Calculated properties

AM05 gives rock-salt ZrN in Fm-3m a density of states within about 0.2 eV of the Fermi level of 0.321 states/eV per atom, a mean Fermi velocity of 10.57 10⁵ m/s, a Drude plasma energy (mean over directions) of 8.997 eV and a resistivity times mean free path, ρλ (mean over directions) of 6.585 10⁻¹⁶ Ω m². Experiment gives ZrN (Fm-3m) a plasma energy of 7.66 eV (film, 295 K, Drude-Lorentz fit to published optical spectra).
DFT-LDA gives trigonal IrRhCu2 in P3m1 a density of states within about 0.2 eV of the Fermi level of 0.914 states/eV per atom and a mean Fermi velocity of 3.754 10⁵ m/s.
DFT (PBEsol) predicts that Ni2GeSi in P21 has a density of states within about 0.2 eV of the Fermi level of 0.366 states/eV per atom.
DFT (PBEsol) predicts that rhombohedral ordered Ge2.5Si1.5C in R3m ((0001)-plane biaxial strain: +3%, cell clamped out of plane) has a density of states within about 0.2 eV of the Fermi level of 0.101 states/eV per atom and a mean in-plane stress, positive in tension of 5.307 GPa.
r2SCAN meta-GGA predicts that tetragonal TiAg in P4/nmm has a density of states within about 0.2 eV of the Fermi level of 0.567 states/eV per atom, a mean Fermi velocity of 3.899 10⁵ m/s, a Drude plasma energy (mean over directions) of 4.035 eV, a Drude plasma energy (in the basal plane) of 4.399 eV, a Drude plasma energy (along c) of 3.186 eV and a resistivity times mean free path, ρλ (mean over directions) of 13.41 10⁻¹⁶ Ω m².
DFT (PBEsol) predicts that orthorhombic CoRhNi2Cu2 in Pmm2 has a density of states within about 0.2 eV of the Fermi level of 1.269 states/eV per atom, a spin polarisation near the Fermi level of -57.93 % and a largest spin moment on one atom of 1.705 μB.
DFT (PBEsol) gives rock-salt ScSb in Fm-3m (under 3 GPa) a density of states within about 0.2 eV of the Fermi level of 0.183 states/eV per atom, a mean Fermi velocity of 7.108 10⁵ m/s, a Drude plasma energy (mean over directions) of 3.207 eV and a resistivity times mean free path, ρλ (mean over directions) of 34.69 10⁻¹⁶ Ω m².
DFT (PBEsol) predicts that tetragonal NaAlGa in P4/nmm (lattice fixed to that of NaAlSi) has a density of states within about 0.2 eV of the Fermi level of 0.381 states/eV per atom, a Drude plasma energy (mean over directions) of 5.149 eV, a Drude plasma energy (in the basal plane) of 5.733 eV, a Drude plasma energy (along c) of 3.713 eV, a resistivity times mean free path, ρλ (mean over directions) of 13.32 10⁻¹⁶ Ω m² and a resistivity times mean free path, ρλ (in the basal plane) of 11.31 10⁻¹⁶ Ω m².